Simulation summary

[mBEEF] Y2RuNiZn intermetallic (Imm2), under biaxial strain of -1% in the (001) plane: electronic density of states near the Fermi level (within about 0.2 eV) = 0.593 states/eV per atom
[SCAN] sodium aluminum selenide NaAlSe2 (C2/c), (010) face, 13.2 Å slab: surface electron affinity χ = 2.84 eV
[PET-MAD-S 1.6 (machine-learned potential)] magnesium cadmium zinc selenide MgCd4ZnSe6 (P3m1): B0 = 50 GPa
[r²SCAN] chalcostibite copper antimony disulfide (Pnma): softest optical mode frequency at q = 0 (negative if unstable) = 35.20 cm^-1, direction-averaged lattice contribution to the thermal conductivity at 300 K = 3.210 W/m·K, lattice thermal conductivity (κxx + κyy + κzz)/3 at 300 K with one isotope per element = 3.220 W/m·K; vs experiment: thermal conductivity 1.5 W/(m K) (300 K)
[r2SCAN+rVV10 shifted to the HSE06 gap] C3H7NO5 (P21/c): refractive index in the long-wavelength limit = 1.59, electronic dielectric constant = 2.53, refractive index at 589 nm = 1.60, birefringence Δn at long wavelengths = 0.170, Δn(589 nm) = 0.178, Abbe coefficient = 59
[r²SCAN] ZrTiCo intermetallic (P4/nmm): abs(CQ) for Ti = 6.75 MHz, highest NQR transition frequency for Ti = 1.45 MHz, electric field gradient Vzz at Co = 3.21 ×10²¹ V/m², Co-site field-gradient asymmetry parameter = 0.00, abs(CQ) for Co = 32.6 MHz, highest NQR transition frequency for Co = 6.99 MHz
[HSE] ordered In0.2Al0.8N (I-4): average volume per atom = 11.2 Å3/atom
[HSE] gold cadmium aluminum sulfide AuCd2AlS4 (I-42m): computed lowest direct bandgap = 1.838 eV
[GGA-PBEsol] HfTaGa intermetallic (Ima2) (remark: without LO-TO splitting): ω_max(Γ) = 273 cm^-1
[r2SCAN+rVV10] ordered Cd0.75Zn0.25Te (P-43m), neutral zinc vacancy, Zn-rich: ΔEf = 2.66 eV
[r²SCAN] magnesium rhodium boride Mg2Rh5B3 (P4/mbm): resistivity–mean free path product along the worst axis = 22.2 ×10⁻¹⁶ Ω m²
[r2SCAN+U] BaLa4Cu4FeO13 (P4/m), at 300 K: phonon frequency below which 50% of the heat is carried = 56 cm^-1, phonon frequency below which 90% of the heat is carried = 348 cm^-1